DFT results

Crystal; Space group; System; measured; Functional; Volume per atom [A^3/atom]
Ru3Te2; R32; -; -; SCAN; 19.1
UNpO4; R-3m; -; -; r2SCAN+U; 13.5
BiI3; P-31m; -; BiI3 (R-3): volume = 42.23 Å³/atom (diffraction); r2SCAN+rVV10; 43.0
Zn5MgS6; C222; -3% uniaxial strain along [001]; -; PBEsol; 19.6